Calculated properties

[r2SCAN+rVV10] As4S4 (tetraarsenic tetrasulfide) (space group No. 15): volume = 25.1 Å³ per atom [experimental value: volume 25.07 Å³/atom (diffraction)]
[r2SCAN] AlTm (space group No. 57): superconducting temperature at other mu star without 4f moments (0.10) = 0.45 K, superconducting temperature at other mu star without 4f moments (0.16) = 0.00 K
[r2SCAN+rVV10] C11H13NO3S (space group No. 2): mean Bader charge (C) = 0.33 e, mean Bader charge (H) = 0.09 e, mean Bader charge (O) = -1.18 e, mean Bader charge (N) = -1.30 e, mean Bader charge (S) = 0.05 e
[r2SCAN+rVV10 and r2SCAN] Cd2TeS (space group P-4m2): strongest Raman line = 136 cm-1, strongest Raman line percent of area = 82, strongest Raman line efficiency = 1100 ×10⁻⁹ per cm per sr, total Raman efficiency = 1300 ×10⁻⁹ per cm per sr, mean electronic permittivity = 6.67
[r2SCAN] Co3Rh4 (space group No. 139): interband ε2 (3 eV) = 17, interband ε2 (5 eV) = 5.2
[r2SCAN + SOC] Ca2NSbZn (space group No. 123), holes (remark: The undoped crystal's own electrons and holes change the coefficient by 10 μV/K or more up to 10²¹ per cm³ at 300 K, up to 10²¹ at 600 K and up to 10²¹ at 900 K, and the second set's often at heavier doping and lower temperature too. Those values hang on the overlap, and on giving electrons and holes the same relaxation time. r2SCAN can close a real gap. HSE06 gives these bands no gap): highest power factor over relaxation time (300 K) = 2.0 ×10¹⁰ W/(m K² s), highest power factor over relaxation time (600 K) = 6.3 ×10¹⁰ W/(m K² s), highest power factor over relaxation time (900 K) = 9.9 ×10¹⁰ W/(m K² s)
[r2SCAN+D3(BJ)] Ni5AsTe2 (space group I4/mmm), sheet, 3 layers (remark: doubtful): cleavage energy = 0.57 J/m²
[r2SCAN] Ni5Cu5Zn2 (space group C2/m): states at the Fermi level per eV per atom of its element (Ni 3d) = 0.83, states at the Fermi level per eV per atom of its element (Cu 3d) = 0.15, states at the Fermi level per eV per atom of its element (Zn 3d) = 0.007
[r2SCAN+rVV10] As2Te (space group No. 164): interband ε2 (3 eV) = 15, interband ε2 (5 eV) = 5.1
[r2SCAN] BaCaClP (space group No. 160): density = 3.329 g/cm³, mean distance to the nearest neighbour = 3.017 Å, lattice constant a = 4.418 Å, lattice constant c = 21.59 Å, mean distance from the Ca site to its 6 nearest neighbours = 3.034 Å
[r2SCAN] BMoTa, slab model of the (001) surface, approximately 8 Å thick, indexed in the ordered unit cell, with Re on the outermost Mo sites: density of states within about 0.2 eV of the Fermi level = 0.607 states/eV per atom
[HSE06] C13H15NO2 (space group No. 2): calculated band gap = 4.04 eV